Simulation summary

r2SCAN run on CoNb3Se6 [P6322] finished: formation energy = -0.93 eV per atom
r²SCAN+rVV10 run on RuTaS₄ [Pmn2₁, #31] finished: electrons per atom (filled shells, Ru 4d) = 6.7, band centre from the Fermi level (filled shells, Ru 4d) = -2.96 eV, electrons per atom (filled shells, Ta 5d) = 3.7, electrons per atom (filled shells, S 3p) = 4.4, band centre from the Fermi level (filled shells, S 3p) = -3.29 eV
r²SCAN+rVV10 run on OsY₆SrBr₁₂ [R3̄, #148] finished: volume = 31.9 Å³ per atom
HSE06 run on OsHfAs [P6̄2m, #189] (remark: doubtful: it includes the strain energy of another functional's geometry) finished: formation energy = -0.71 eV per atom
r2SCAN run on chernovite-(Y) (yttrium arsenate) finished: electronic permittivity by r2SCAN = 3.34
r²SCAN + SOC run on NbSr₃NaO₆ [R3̄c, #167], holes finished: Seebeck coefficient at 600 K (doping 1e+18 per cm³) = 814 μV/K, Seebeck coefficient at 600 K (doping 1e+19 per cm³) = 615 μV/K, Seebeck coefficient at 600 K (doping 1e+20 per cm³) = 417 μV/K, Seebeck coefficient at 600 K (doping 1e+21 per cm³) = 222 μV/K
r2SCAN run on Zn₄Pt₂La₃ [C2/m, #12] finished: formation energy = -0.76 eV per atom
r2SCAN run on gallium nitride (GaN) finished: Frohlich coupling (hole) = 1.1, Frohlich coupling (electron) = 0.43
r2SCAN run on Sn₂La₅Ge₂ [Cmce, #64] finished: net magnetic moment = 0.10 μB per atom
r2SCAN run on FeDyGe₂ [P2₁/m, #11] finished: states at the Fermi level per eV per atom of its element (Dy 5d) = 0.48, states at the Fermi level per eV per atom of its element (Fe 3d) = 0.81, states at the Fermi level per eV per atom of its element (Ge 4s) = 0.031, states at the Fermi level per eV per atom of its element (Ge 4p) = 0.21
r²SCAN+rVV10 and r²SCAN run on GaLaSe₂ [Cm, #8] finished: strongest infrared line = 145 cm-1, strongest infrared line's intensity = 179 km/mol, total infrared intensity = 1104 km/mol, highest polar longitudinal frequency = 241 cm-1
HSE06 + SOC run on bis(thiourea) cadmium thiocyanate (Cd(CH₄N₂S)₂(SCN)₂) [P1̄, #2], electrons in the conduction band finished: highest power factor over relaxation time (300 K) = 11 ×10¹⁰ W/(m K² s), highest power factor over relaxation time (600 K) = 15 ×10¹⁰ W/(m K² s), highest power factor over relaxation time (900 K) = 15 ×10¹⁰ W/(m K² s)
r²SCAN+U+rVV10 shifted to the HSE06 gap run on MoTl₂Cl₆ [I4/mmm, #139] finished: refractive index at long wavelengths = 2.19, electronic permittivity = 4.80, refractive index at 589 nm = 2.44, birefringence at long wavelengths = 0.133, birefringence at 589 nm = 0.349, onset of direct absorption at 1 per μm = 2.22 eV
a dielectric-dependent hybrid + SOC run on Ba0.5Pb0.5HfO3/BaZrO3 on BaZrO3(001) finished: hole barrier from the first layer into the second = 0.460 eV, computed first layer's gap = 4.457 eV, computed second layer's gap = 5.163 eV
r2SCAN run on Ni₆Ge₂B [P6̄2m, #189] finished: density = 8.82 g/cm³, energy above competing phases = -5 meV/atom, cohesive energy = 4.93 eV/atom, states at Fermi level = 0.48 per eV per atom
r2SCAN run on ordered CuAlTe₀.₅S₁.₅ [C2, #5], at 300 kelvin finished: lattice thermal conductivity within one 100 nm grain (a) = 2.5 W/(m K), lattice thermal conductivity within one 100 nm grain (b) = 2.1 W/(m K), lattice thermal conductivity within one 100 nm grain (c) = 2.3 W/(m K)
r2SCAN run on Li2MoO4 [R-3] finished: distance to the next valence band = 0.00 eV
r2SCAN run on Ca₂Sr [P3̄m1, #164] finished: formation energy = 0.03 eV per atom
r²SCANh run on SrHfF6 [R-3] finished: computed smallest direct gap = 9.069 eV
r²SCAN + SOC run on Ag₅CsTe₃ [P4₂/mnm, #136] finished: valence spin splitting = 0.00 meV, valence spin splitting coefficient α = 0.00 eV Å, conduction spin splitting = 0.00 meV, conduction spin splitting coefficient α = 0.00 eV Å
r2SCAN run on RuBi₂CaO₈ [P2/m, #10] finished: largest spin moment within a sphere = 1.34 μB
PET-MAD-S 1.6 (machine-learned potential) run on CdKRbO₂ [I4mm, #107] finished: elastic constant C44 = 7.91 GPa, Poisson's ratio (Hill average) = 0.318, longitudinal speed of sound in a polycrystal = 3.533 km/s, transverse speed of sound in a polycrystal = 1.826 km/s, elastic Debye temperature = 215.2 K
r²SCAN+rVV10 run on Bi₂SeS₂ [Immm, #71] finished: elastic constant (C11) = 86.6 GPa, elastic constant (C12) = 26.5 GPa, elastic constant (C13) = 21.6 GPa, elastic constant (C22) = 136 GPa, elastic constant (C23) = 31.3 GPa, elastic constant (C33) = 40.6 GPa
r2SCAN run on alpha″-Fe₈N (001), a half layer of Fe termination above 2 Fe finished: work function = 3.85 eV
HSE06 + SOC run on Cu2MgSiSe3S [Cm], electrons finished: Seebeck coefficient at 300 K (doping 1e+18 per cm³) = -288 μV/K, Seebeck coefficient at 300 K (doping 1e+19 per cm³) = -117 μV/K, Seebeck coefficient at 300 K (doping 1e+20 per cm³) = -31 μV/K
HSE06 + SOC run on Ge/In0.625Al0.375P on Ge(110) finished: hole barrier from the first layer into the second = 1.159 eV, computed first layer's gap = 0.716 eV, computed second layer's gap = 2.075 eV
HSE06 run on hafnon (hafnium silicate), F_O–P_Si pair finished: binding energy (positive if they attract) (F_O(+1) + P_Si(+1) → F_O–P_Si(+2)) = -1.22 eV
HISS run on InCuSeS [C2, #5], P1 ordered phase, 50% dissimilar pairs finished: computed band gap = 0.35 eV [expt.: InCuSeS (I-42d): band gap 1.25 eV (powder, diffuse reflectance)]
r2SCAN run on InNi₄CuSe₈ [F4̄3m, #216] finished: log moment slope with log volume = 0.71, hydrostatic bulk modulus = 80.7 GPa
r²SCAN+rVV10 run on a-Ga₂O₃–HfO₂ (70.9 mol% Ga₂O₃, 29.1 mol% HfO₂) (remark: a learned potential made the glass) finished: density = 6.040 g/cm³, Young's modulus = 121 GPa, mean coordination of the cations = 4.87, mean bond length = 1.937 Å, formation energy = -2.33 eV/atom
B3PW91 run on ordered Cd₀.₂Hg₀.₈S₀.₈Se₀.₂ [R3m, #160] finished: computed smallest direct gap = 0.716 eV
r2SCAN run on BaPd2P2 [P4/mmm], (001) surface, ending in half a plane of Ba over P finished: surface energy = 0.71 J/m²